First-principles data

Formula	Symmetry	Case	lab value	Theory	Remark	Result
MoAgTlO$_5$	C2/c, #15	-	-	r2SCAN meta-GGA	-	distance to the next valence band 0.01 eV
ZnRu$_2$Mo	Fm$\bar{3}$m, #225	pressurized to 10 GPa	-	SCAN	-	density of states within about 0.2 eV of the Fermi level 0.170 states/eV per atom; mean Fermi velocity 5.142 10⁵ m/s
Au$_2$NiTi	Pmmn, #59	-	-	r2SCAN meta-GGA	-	elastic constant (C11) 275 GPa; elastic constant (C12) 131 GPa; elastic constant (C13) 122 GPa; elastic constant (C22) 282 GPa; elastic constant (C23) 134 GPa; elastic constant (C33) 249 GPa
AuAgTe$_2$Se$_2$	P2/c, #13	-	-	r²SCAN+rVV10	-	elastic constant (C46) -7.4 GPa
Cs2EuP4O12	I-4	-	-	r2SCAN meta-GGA	-	other spins edge below the valence band top 5.37 eV; other spins edge above the conduction band bottom 0.07 eV
Ir$_3$Cr$_2$V	Cmmm, #65	-	-	r2SCAN meta-GGA	-	electrons per atom (filled shells, V 3d) 3.8; band centre from the Fermi level (filled shells, V 3d) -2.39 eV; electrons per atom (filled shells, Cr 3d) 5.0; band centre from the Fermi level (filled shells, Cr 3d) -2.12 eV; electrons per atom (filled shells, Ir 5d) 7.9; band centre from the Fermi level (filled shells, Ir 5d) -3.40 eV
In$_3$PdY$_4$	P4/mmm, #123	-	-	r2SCAN meta-GGA	-	log moment slope with log volume 0.93; hydrostatic bulk modulus 67.7 GPa
Li2Tl2Se3S	C2	-	-	r²SCAN+rVV10	-	volume 26 Å³/atom
IrPdSr$_3$O$_6$	C2/c, #15	(010) surface plane, Sr$_2$O$_2$ termination above Sr, from the bulk band edges	-	r2SCAN meta-GGA	-	surface electron affinity 2.3 eV
CaNiP4O12	#15	-	-	r²SCAN+U	-	distance to the next valence band of its spin 0.00 eV
Ga$_3$ZnON$_3$	P1, #1	V$_{O}$ center, 1a site at (0.48, 0.48, 0.7)	-	r²SCAN with HSE06 band edges	further charges may be stable	transition level above valence band (+2/0) 0.90 eV; transition level below conduction band (+2/0) 1.71 eV
R-3m SrCN2(01-12) on Fm-3m BaSe(100)	-	-	-	r²SCAN+rVV10	-	work of separation 0.470 J/m²; shortest distance across 2.83 Å; interface dipole -0.292 eV
GaLaCaSi	Amm2, #38	-	-	PET-MAD-S 1.6 (machine-learned potential)	-	volume 26 Å³/atom
Pmmn Cu$_3$Al(001)/I$\bar{4}$2d ZnGeP$_2$(110)	-	-	-	r²SCAN+rVV10	this method failed a lab check: work of separation	work of separation 1.58 J/m²
BiYCl$_6$	R3, #146	-	-	r2SCAN meta-GGA	-	calculated band gap 4.6 eV
Pt$_6$Mg$_2$B	P4/mmm, #123	-	-	r2SCAN meta-GGA	-	reflectance (450 nm) 63 %; reflectance (550 nm) 71 %; reflectance (633 nm) 71 %; reflectance (650 nm) 71 %
SnAl$_3$GeSb$_3$	R3m, #160	temperature: 300, mass of: Al, mass: 69.7	-	Boltzmann equation in r²SCAN+rVV10, with Al's mass set to 69.7	-	share of the lattice thermal conductivity that is tunnelling between modes at 300 K by the Boltzmann equation in r2SCAN, with one element's mass changed 0.71 %; share of the heat-carrying phonons' scattering that is by four-phonon collisions at 300 K by the Boltzmann equation in r2SCAN, with one element's mass changed 22.3 %; free path beyond which half of the heat is carried at 300 K by the Boltzmann equation in r2SCAN, with one element's mass changed 510.9 nm; lattice thermal conductivity along a at 300 K by the Boltzmann equation in r2SCAN, with one element's mass changed 34.39 W/(m K); lattice thermal conductivity along b at 300 K by the Boltzmann equation in r2SCAN, with one element's mass changed 34.39 W/(m K); lattice thermal conductivity along c at 300 K by the Boltzmann equation in r2SCAN, with one element's mass changed 27.07 W/(m K)
InNaCs$_2$I$_4$	P2/m, #10	-	-	r²SCAN+rVV10	-	nearest neighbours (Na–I) 3.31 Å; nearest neighbours (In–I) 3.46 Å; nearest neighbours (Cs–I) 3.73 Å
GaInZnPd	Cm, #8	-	-	r2SCAN meta-GGA	-	mean Bader charge (Pd) -0.71 e; mean Bader charge (Zn) 0.13 e; mean Bader charge (In) 0.41 e; mean Bader charge (Ga) 0.17 e
Y4N2SeS2	C2/m	-	-	r2SCAN meta-GGA	-	highest phonon frequency 696 cm-1; highest longitudinal phonon frequency at gamma 696 cm-1; mean phonon frequency 244 cm-1; Debye temperature of the mean phonon frequency 468 K; widest phonon gap 53 cm-1; zero point energy 45.3 meV/atom
zinc selenide (ZnSe)	P6$_2$22, #180	-	ZnSe (F-43m): volume = 22.55 Å³/atom (diffraction)	PET-OMat-S (machine-learned potential)	-	volume 21 Å³/atom
uranium nitride chloride (UNCl)	P4/nmm, #129	at T = 300 K	-	r2SCAN meta-GGA	-	median speed (heat carriers along the worst direction) 1.0 km/s; median lifetime (heat carriers along the worst direction) 16 ps
MoNb$_{14}$Ta	P4/mmm, #123	-	-	r2SCAN meta-GGA	-	absorption of a small sphere in water (400 to 700 nm) 12 μm²/μm³; absorption of a small sphere in water (700 to 1350 nm) 4.7 μm²/μm³
Pt$_5$YAs	P4/mmm, #123	-	-	revTPSS	doubtful: it includes the strain energy of another functional's geometry	energy of formation -0.7 eV/atom